When Gd2Mo3O12 in C2/c is calculated with DFT (r2SCAN), the volume is 13.8 Å^3/atom. As measured, it has a volume of 13.74 Å³/atom (300 K, diffraction).
When rhombohedral Sr2CoReO6 in R-3 is calculated with r2SCAN+U, the volume is 12.3 Å^3/atom. Measurements on Sr2CoReO6 (I4/m) find a volume of 12.30 Å³/atom (diffraction).
When hexagonal ZrGe2 in P6/mmm is calculated with DFT (r2SCAN), the volume is 19.0 Å^3/atom. When ZrGe2 (Cmcm) is measured, the volume is 17.78 Å³/atom (diffraction).
We ran r2SCAN+rVV10 on hexagonal VSe in P63/mmc and found that its volume is 18.1 Å^3/atom. Experiment gives it a volume of 16.59 Å³/atom (diffraction).
We ran DFT (r2SCAN) on rhombohedral TiMoN2 in R-3m and found that its volume is 9.7 Å^3/atom.
We ran DFT-PBEsol on Nb4In3 in I4/mmm and found that its volume is 19.4 Å^3/atom.
We ran r2SCAN+rVV10 on trigonal TlCdPuCl6 in P-31c and found that its volume is 31.0 Å^3/atom.
When KMg4As3 in P4/mmm is calculated with DFT (LDA), the volume is 23.9 Å^3/atom.
When rhombohedral Na2SrAg2As2 in R-3m is calculated with DFT (r2SCAN), the volume is 23.0 Å^3/atom.
When GeSeTe in Pmm2 is calculated with r2SCAN+D3(BJ), the volume is 28.6 Å^3/atom.
We ran DFT (r2SCAN) on Sr6PtZn2 in P21/c and found that its volume is 39.6 Å^3/atom.
We ran r2SCAN+D4+SOC on tetragonal AuIn3As2Te2 in P-4m2 (at 2 GPa) and found that its volume is 29.5 Å^3/atom.